Computed values

Q: What does PBE give for C15 LaPt2 (Fd-3m, #227)?
A: The volume is 20 Å³/atom.
In the lab, it shows a volume of 19.43 Å³/atom (diffraction).

Task: estimate the PBEsol result for WNbAlN3 (P-62m, #189) (remark: doubtful: it includes the strain energy of another functional's geometry).
Answer: formation energy -0.8 eV/atom

Q: What does PBE give for VPS (Immm, #71)?
A: The net magnetic moment is 0.2 μB/atom.

Q: What does r2SCAN+rVV10 give for LiAuS (Cmcm)?
A: The formation energy is -0.7 eV/atom.

Task: estimate the PET-OMat-S+D3(BJ) (machine-learned potential) result for ZrSi5N8 (I-4, #82).
Answer: volume 11 Å³/atom

Task: estimate the PBE result for rock-salt TaC.
Answer: volume 11 Å³/atom
Measurements on it find a volume of 11.04 Å³/atom (diffraction).

Task: estimate the PET-OMAD-S (machine-learned potential) result for hexagonal Li3P (P63/mmc).
Answer: bulk modulus 40 GPa
In the lab, it shows a bulk modulus of 30 GPa (hexagonal Na3As-type, powder, 300 K, XRD pressure-volume data).

Q: What does PBEsol give for NaCl-type ThSe?
A: The net magnetic moment is 0.0 μB/atom.

Task: estimate the r2SCAN+D4, averaged at 300 K result for As2Kr (P63/mmc).
Answer: mean hole mass 1.68 mₑ

Task: estimate the r2SCAN+rVV10 result for LaIn2I5 (Amm2, #38).
Answer: mean electron effective mass 4.98 m_e

Q: What does r2SCAN+D4 give for 2H-WTe2 (P63/mmc)?
A: The density is 8.56 g/cm³ and the energy above competing phases is 60 meV/atom.
Experiment gives WTe2 (orthorhombic, Pmn21) a density of 9.43 g/cm³ (298 K).

Task: estimate the r2SCAN result for Ti2CuAg (P4/mmm, #123) (remark: doubtful).
Answer: mean Fermi velocity 3.133 10⁵ m/s

Q: What does r2SCAN give for Ra2ScGaO5 (P63/mmc)?
A: The formation energy is -2.9 eV/atom.

Q: What does r2SCAN+rVV10 give for LuCuTe2 (Pnma)?
A: The net magnetic moment is 0.0 μB/atom.

Task: estimate the PBEsol+D3(BJ) result for β-Li3Sb (-2.25% strain along [111], no Poisson relaxation).
Answer: calculated smallest direct gap 2.775 eV
In the lab, Li3Sb (Fm-3m) shows a smallest direct gap of 3.1 eV (film, optical).

Task: estimate the RPBE result for antiperovskite Ca3NSb.
Answer: mean electron effective mass 0.18 m_e

Q: What does rVV10 give for fcc Cu ((001)-plane biaxial strain: -0.8%)?
A: The density of states within about 0.2 eV of the Fermi level is 0.305 states/eV per atom, the mean Fermi velocity is 10.91 10⁵ m/s, the Drude plasma energy (mean over directions) is 8.891 eV, the Drude plasma energy (in the basal plane) is 8.886 eV, the Drude plasma energy (along c) is 8.903 eV and the resistivity times mean free path, ρλ (mean over directions) is 6.808 10⁻¹⁶ Ω m².
Experiment gives unstrained Cu (Fm-3m) a plasma energy of 8.9 eV, a plasma energy of 9.3 eV (bulk, Drude parameter) and a plasma energy of 8.4 eV (300 K, infrared Drude fit).

Q: What does PET-MAD-S 1.6 (machine-learned potential) give for ordered In0.75Ga0.25Te (Cmcm, #63)?
A: The volume is 33 Å³/atom.

Q: What does r2SCAN give for Pd4PtSnP (Pmm2)?
A: The density is 11.68 g/cm³, the energy above competing phases is -9 meV/atom, the cohesive energy is 4.64 eV/atom and the states at Fermi level is 0.41 per eV per atom.

Q: What does r2SCAN give for CaMgS2 (P4/mmm)?
A: The calculated band gap is 2.8 eV.

Q: What does r2SCAN+rVV10 give for tolovkite (IrSbS)?
A: The formation energy is -0.6 eV/atom.

Q: What does r2SCAN+rVV10 give for Pd2SnTe3Se3 (R3, #146)?
A: The density is 7.34 g/cm³, the energy above competing phases is 65 meV/atom, the cohesive energy is 3.42 eV/atom and the states at Fermi level is 0.30 per eV per atom.

Q: What does r2SCAN give for SrNiGe3 (I4mm, #107)?
A: The net magnetic moment is 0.0 μB/atom.

Q: What does PBEsol give for rock-salt SnSb (Fm-3m)?
A: The density of states within about 0.4 eV of the Fermi level is 0.489 states/eV per atom, the elastic constant C11 is 130.6 GPa and the highest zone-centre vibration of the computed cell is 127.4 cm⁻¹.

Q: What does PBE give for NbO2 (C2/m, #12)?
A: The shortest distance from O to its first shell of neighbours is 1.786 Å and the longest distance from O to its first shell of neighbours is 2.123 Å.

Q: What does PBEsol give for SrHgO2 (R-3m) (+1.5% biaxial strain in the (0001) plane)?
A: The volume is 20 Å³/atom.
Measurements on unstrained SrHgO2 (P3221) find a volume of 20.14 Å³/atom (diffraction).

Q: What does r2SCAN give for NdNiAs2 (P4/nmm, #129)?
A: The formation energy is -1.0 eV/atom.

Q: What does PBE give for NbNi4Ir (F-43m, #216)?
A: The density is 11.67 g/cm³, the energy above competing phases is 4 meV/atom, the cohesive energy is 5.83 eV/atom and the states at Fermi level is 1.13 per eV per atom.

Task: estimate the PET-OMAD-S (machine-learned potential) result for La4O4SeS (C2/m, #12).
Answer: bulk modulus 98 GPa

Task: estimate the PBEsol, quasi-harmonic to first order result for TiTaB4 (Immm).
Answer: mean linear thermal expansion at 300 K by PBEsol 5.0 10⁻⁶/K, mean linear thermal expansion from 300 to 1000 K by PBEsol 6.9 10⁻⁶/K and mean Grüneisen parameter at 300 K by PBEsol 1.46

Task: estimate the HSE06 result for Rb4SbBr (P4/mmm).
Answer: calculated least direct gap 0.77 eV

Task: estimate the PBE result for tetragonal YOCl (P4/nmm, #129) ((001)-plane biaxial strain: +3%).
Answer: calculated smallest direct gap 4.966 eV